DFT results

La2SbH3 (P-3m1)
functional: r2SCANh
calculated band gap: 1.4 eV

Mg2BeP2 (P3m1)
functional: r²SCAN
calculated band gap: 1.1 eV

LuAlGeO5 (Pbam)
functional: r²SCAN
calculated band gap: 5.0 eV

beta-Li2SO4 (P21/c)
functional: r2SCAN+rVV10
calculated band gap: 6.9 eV

RbAuTe (Pmma)
functional: HSE06 with spin-orbit coupling
calculated band gap: 1.4 eV

2H-SiC (P63mc)
functional: GW (G₀W₀@PBE)
calculated band gap: 3.1 eV
measured: band gap 3.3 eV (2H)

tetragonal GeO2, (001) in-plane biaxial strain of +3%
functional: HSE03
calculated band gap: 3.0 eV
measured: unstrained GeO2 (rutile, P42/mnm): band gap 4.68 eV

K8SeS3 (Pm-3m)
functional: HSEsol
calculated band gap: 3.2 eV

YNiSb (F-43m), uniaxial strain ∥ [001]: +3%, transverse dimensions constant
functional: LDA
calculated band gap: 0.2 eV

NbTiMo2 (Fm-3m)
functional: GGA-PBEsol
calculated band gap: 0.0 eV

CaO, -0.8% uniaxial deformation along [111]
functional: PBE0@PBE
calculated band gap: 6.3 eV
measured: unstrained CaO (Fm-3m): band gap 7.0 eV

KZn4As3 (R-3m)
functional: HSE
calculated band gap: 0.7 eV

Cs3LaCl6 (Fm-3m)
functional: r2SCAN+rVV10
calculated band gap: 5.4 eV

MgCaO2 (R-3m)
functional: PBE0@PBE
calculated band gap: 6.9 eV

GaBP2 (P3m1), biaxially strained by +3% in the (0001) plane, cell otherwise fixed
functional: GW (G₀W₀@PBE)
calculated band gap: 1.3 eV

RuBi4I2 (I4/m)
functional: HSE
calculated band gap: 1.1 eV